DFT results

Within DFT-r2SCAN, BaPt(SO4)2 [C2/m] is found to have a Ba 5p PDOS per atom integrated over occupied states of 6.0, a mean energy of the filled barium 5p states measured from the valence band edge of -11.86 eV, a Pt 5d PDOS per atom integrated over occupied states of 8.4, a mean energy of the filled platinum 5d states measured from the valence band edge of -1.35 eV, a S 3p PDOS per atom integrated over occupied states of 1.2 and a mean energy of the filled sulfur 3p states measured from the valence band edge of -7.78 eV.
Within r2SCAN+rVV10, ZrSi₂(010) on top of hexagonal GaN(101̄0) (remark: this method failed a lab check: work of separation) is found to have a work of separation (WoS) of 2.64 J/m².
RbY2TlSe4 [P-6m2] was studied in DFT-r2SCAN, where its electron band mass equals 0.72 m₀.
La3Si3Sb [P-1] was studied in DFT-r2SCAN, where its density equals 5.29 g/cm³, its E_compound − E_competing phases equals 64 meV per atom, its cohesion energy equals 4.97 eV per atom and its DOS(EF) equals 0.37 per eV per atom.
YFe₄Si [Cmmm] was studied in DFT-r2SCAN, where its normalized volume derivative of the magnetic moment, (V/M)(dM/dV) equals 0.80 and its bulk modulus B equals 127 GPa.
Within r2SCAN+U, KNiPO₄ [R3̄] is found to have an asymptotic Curie temperature of -21 K.
Within SCAN+rVV10, a neutral missing C atom (next to 3 Nb and 3 V) in Nb₃V₂C₂N₃ [P3m1] (40-atom supercell, elemental reference states) (remark: doubtful: it includes the strain energy of another functional's geometry) is found to have a formation enthalpy of 1.41 eV.
TiSi(001)/Si(111) interface with W substituted for Ti (areal density 1.95 × 10¹⁴ cm⁻²) was studied in DFT-HSE06 (remark: an idealized interface; the same calculation in r2SCAN failed its lab check), where its ΦBn equals 0.22 eV and its p-type Schottky barrier height equals 0.93 eV.
LaYGa2 [P4/mmm] was studied in WC, where its atomic volume equals 23.9 Å3/atom.
Ru₂VIn [P4/mmm] was studied in DFT-r2SCAN, where its atomic volume equals 14.9 Å3/atom.
Within DFT-HSE06, Ca₂FeO₃Cl [P4/nmm] is found to have a maximum atom-resolved spin moment of 4.168 Bohr magnetons. Experimentally, it has an ordered moment of 3.89 μB (for Fe, at 4 K, by neutron diffraction, on a powder).
Within DFT-r2SCAN, MnPd₃Cu₄ [Immm] is found to have a normalized volume derivative of the magnetic moment, (V/M)(dM/dV) of 0.19 and a bulk modulus B of 161 GPa.